First-principles data

formula & symmetry & case & measured & method & mean atomic volume [Å³ per atom] \\
\hline
F2OPu2S & P-4m2 & P-4m2 atomic arrangement with 100% mixed pairs & - & PBEsol & 16.6 \\
leucophane (BeCaFNaO6Si2) & - & - & volume = 11.37 Å³/atom (diffraction) & r2SCAN & 11.3 \\
Au8HfW & Cmmm & - & - & HSE03 & 17.6 \\
IrMgO4 & P2/c & - & - & r2SCAN & 10.8 \\
Ru8Si & I4/mmm & +1.2% uniaxial strain along [110] & - & r2SCAN & 13.5 \\
GaNaO6Si2 & Pbca & - & GaNaO6Si2 (C2/c): volume = 10.40 Å³/atom (145 K, diffraction) & r2SCAN & 10.4 \\
BaCrOsO6 & P312 & - & - & r2SCAN & 14.5 \\
GaMn2Pd8 & Immm & - & - & r2SCAN & 15.2 \\
Au2Cu & I4/mmm & - & - & r2SCAN & 15.6 \\
CsNbMoO6 & P3 & - & - & r2SCAN & 17.9 \\
gamma-MnP4 & - & - & MnP4 (P-1): volume = 14.61 Å³/atom (diffraction) & r2SCAN & 14.5 \\
Al2MnRh & P4/mmm & - & - & r2SCAN & 13.4 \\
MgRbSb & P4/nmm & - & - & PBEsol & 33.3 \\
Cu2Ni2AgAuIn4 & Cm & - & - & HSE06 & 17.6 \\
Pt & Fm-3m & +3% uniaxial strain along [111] & unstrained Pt (Fm-3m): volume = 15.09 Å³/atom (diffraction) & GFN1-xTB (tight binding) & 17.2 \\
ordered Hg0.5Zn0.5Se & P-4m2 & Pm atomic arrangement with 67% mixed pairs & - & Stillinger-Weber (force field) & 25.3 \\